Computed values

* VMoSe2S2 (space group P-6m2): r2SCAN+rVV10 average volume per atom 19.1 Å^3/atom
* ZrTe2 (space group P-3m1): vdW-DF-cx average volume per atom 28.9 Å^3/atom
* AcAg2HgF8 (space group P-1): r2SCAN average volume per atom 15.6 Å^3/atom
* orthorhombic Li₂HgSiS₂Se₂ (space group Fmm2, No. 42): HSE06 average volume per atom 22.3 Å^3/atom
* wurtzite CdS (space group P63mc), started as wurtzite: PBEsol average volume per atom 24.8 Å^3/atom [lab value: volume = 25.12 Å³/atom (diffraction)]
* Rb2Mo2O7 (space group Ama2): r2SCAN average volume per atom 17.9 Å^3/atom [lab value: volume = 17.76 Å³/atom (293 K, diffraction)]
* CdHg4Se2Te3 (space group C2/m), at 3 GPa: PET-MAD-S 1.6 (machine-learned potential) average volume per atom 25.3 Å^3/atom
* orthorhombic Cs₂CuInBi₂ (space group Ibam, No. 72): PBEsol average volume per atom 35.7 Å^3/atom
* orthorhombic IrCoNi₂Al₄ (space group Pmmm, No. 47): PBEsol average volume per atom 12.1 Å^3/atom
* monoclinic TaRhTe₂ (space group P2₁/c, No. 14): r2SCAN+rVV10 average volume per atom 24.2 Å^3/atom
* monoclinic Mg₄RhPt (space group C2/m, No. 12): r2SCAN average volume per atom 17.2 Å^3/atom
* trigonal BaZrV₂O₈ (space group P3̄m1, No. 164): r2SCAN average volume per atom 16.7 Å^3/atom
* demicheleite-(Cl) (BiSCl): PBE (remark: it relaxed far from the starting structure) average volume per atom 30.0 Å^3/atom [lab value: volume = 25.33 Å³/atom (diffraction)]
* tetragonal BeCu₂GeSe₄ (space group I4̄, No. 82): r2SCAN average volume per atom 20.3 Å^3/atom
* tetragonal NaMnBi (space group P4/nmm, No. 129): PBEsol average volume per atom 26.6 Å^3/atom
* tetragonal VPd (space group P4/nmm, No. 129): optPBE-vdW average volume per atom 14.5 Å^3/atom
* hexagonal Hf₆SeS₅ (space group P6̄2m, No. 189): r2SCAN average volume per atom 17.3 Å^3/atom
* Ti4V2C3 (space group P31m): r2SCAN average volume per atom 12.3 Å^3/atom
* trigonal Mg₂SiS₄ (space group P3̄m1, No. 164): LDA average volume per atom 19.1 Å^3/atom
* cubic FeCoIrGa (space group F4̄3m, No. 216): r2SCAN average volume per atom 12.8 Å^3/atom
* tetragonal La₂Rh₃CuSn₄ (space group P4̄m2, No. 115): r2SCAN average volume per atom 21.9 Å^3/atom
* triclinic TlVO₃ (space group P1̄, No. 2): r2SCAN average volume per atom 17.4 Å^3/atom
* tetragonal TiGe₂N₄ (space group P4₁22, No. 91): r2SCAN average volume per atom 10.2 Å^3/atom
* monoclinic Cd₄MgZnSe₅Te (space group Cm, No. 8), -2% (001) biaxial strain: LDA average volume per atom 26.8 Å^3/atom